DFT results

magnesium aluminium oxide spinel, -3% biaxial strain in the (001) plane / GGA-PBEsol / energy relative to the unstrained structure 14.55 meV/atom / average in-plane stress (tensile positive) -8.234 GPa
pyrochroite Mn(OH)2 in P-3m1 / r²SCAN / maximum local moment m_max 4.26 μB / μ_0M 0.00 T / energy of the lowest non-ferromagnetic order relative to the ferromagnetic state -9 meV per magnetic atom; vs measured: ordered moment = 4.9 μB (trigonal, for Mn, 4.2 K)
Pt3Ga in P4/mbm / GGA-PBE / volume per atom 15 Å^3/atom; vs measured: volume = 14.76 Å³/atom (diffraction)
Sc3SiC in Pm-3m / r²SCAN / magnetic moment 0.0 μB per atom
ferroelectric sodium nitrite, -0.5% biaxial strain in the (010) plane / MACE-MPA-0 (machine-learned potential) / energy relative to the unstrained structure 0.098 meV/atom / average in-plane stress (tensile positive) -0.223 GPa
(001)-oriented Zr2Ni surface in Cmcm, no spin / r²SCAN / work function φ 3.8 eV
Li3PdH3 in P4/nmm / phonons alone in r²SCAN, at 300 K / electron mean free path λ at 300 K (r2SCAN) 37.5 nm
In2NP in P4/mmm / r²SCAN / electronic DOS in a window of about ±0.2 eV centered on the Fermi energy 0.344 states/eV per atom / ⟨v_F⟩ 4.881 10⁵ m/s